Computed values

With r²SCAN+rVV10, we obtain for hcp scandium an elastic stiffness constant C33 of 126 GPa, an elastic stiffness constant C44 of 35.9 GPa and an elastic stiffness constant C66 of 33.2 GPa. When it is measured, the C33 is 107 GPa (295 K, measured values compiled by Hearmon), the C44 is 27.7 GPa (α, hcp, 300 K) and the C66 is 26.8 GPa (hcp, single crystal, 298 K).
With revTPSS, we obtain for Nb2AlC MAX phase (space group P63/mmc) an elastic stiffness constant C33 of 309 GPa, an elastic stiffness constant C44 of 150 GPa and an elastic stiffness constant C66 of 115 GPa.
Calculations on delafossite ScCuO2 (space group R-3m) with DFT-PBEsol yield an elastic stiffness constant C33 of 392.2 GPa, an elastic stiffness constant C44 of 18.54 GPa and a νH of 0.359.
With DFT-PBEsol, we obtain for Zr6SiAs2 (space group P-62m) (in the unit cell of Zr6SiSb2) an elastic stiffness constant C33 of 162.6 GPa, an elastic stiffness constant C44 of 63.62 GPa, a νH of 0.239, a polycrystalline P-wave velocity of 5.178 km s⁻¹, an aggregate shear-wave velocity VS of 3.032 km s⁻¹ and a Debye temperature from elastic constants of 362.3 K.
With DFT-PBEsol, we obtain for La2CuNiSb2 (space group P-6m2) an elastic stiffness constant C33 of 102.2 GPa, an elastic stiffness constant C44 of 46.42 GPa, a direction-averaged Drude plasma frequency of 2.431 eV, an intraband plasma energy for polarisation parallel to the basal plane of 2.784 eV, an intraband plasma energy for polarisation parallel to the c axis of 1.493 eV and a ρ0λ averaged over transport directions of 19.50 10⁻¹⁶ Ω m².
Calculations on Hf3Pd2Zn (space group P4mm) with DFT-PBEsol yield an elastic stiffness constant C33 of 178.8 GPa, an elastic stiffness constant C44 of 69.33 GPa, a direction-averaged Drude plasma frequency of 3.086 eV, an intraband plasma energy for polarisation parallel to the basal plane of 3.518 eV, an intraband plasma energy for polarisation parallel to the c axis of 1.954 eV and a ρ0λ averaged over transport directions of 16.50 10⁻¹⁶ Ω m².
Calculations on B1 yttrium monosulphide with DFT-PBE yield an elastic stiffness constant C33 of 229 GPa, an elastic stiffness constant C44 of 22.6 GPa and an elastic stiffness constant C66 of 22.6 GPa. Experiment gives it a C44 of 30 GPa.
With rev-vdW-DF2, we obtain for PrFe4P12 (space group Im-3) an elastic stiffness constant C33 of 331 GPa, an elastic stiffness constant C44 of 115 GPa and an elastic stiffness constant C66 of 115 GPa.